Simulation summary

Crystal; Space group; experiment; Method; Remark; Result
cesium tetrabromomanganate (Cs2MnBr4); I4/mmm, #139; Cs2MnBr4 (Pnma): volume = 38.27 Å³/atom (diffraction); DFT-r2SCAN; not the ground state; V/N 37.3 Å³ per atom
Sr3Ir2Sn4; C2/m, #12; -; DFT-r2SCAN; -; formation energy per atom -0.60 eV atom⁻¹
TlCaYCl6; P-31c, #163; -; r2SCAN+rVV10 shifted to the HSE06 gap; -; "no(589 nm) 1.78; refractive index at 589 nm for light polarized along c 1.77"
ScFeZn11; C2/m; -; DFT-r2SCAN; -; "elastic shear modulus 48.6 GPa; E-modulus 125 GPa; transverse contraction ratio 0.29; ρ 7.19 g/cm3; bulk modulus 98.7 GPa; AU 0.44"
Ba2AuInO4; P4/mmm, #123; -; DFT-r2SCAN; -; "E_hull 0.0 meV/atom; E_coh per atom 4.76 eV atom⁻¹; ρ 7.32 g/cm3; spin-orbit-corrected formation energy per atom -2.098 eV atom⁻¹"
SeF; P1, #1; -; r2SCAN+rVV10 and r2SCAN; -; "Raman shift Δν̃ of the most intense peak 231 cm-1; percentage contribution of the strongest mode to the total integrated Raman intensity 40; absolute Raman scattering efficiency of the strongest line 6300 ×10⁻⁹ per cm per sr; sum of the scattering efficiencies of all Raman lines 16000 ×10⁻⁹ per cm per sr; average electronic permittivity εel 4.55"
pyrite-type ZnSe2; Pa-3; -; DFT-r2SCAN; -; CBM effective mass 0.49 m₀
ZnAlSbTe; R3m, #160; -; DFT-HSE06; -; net spin moment 0.00 μB/atom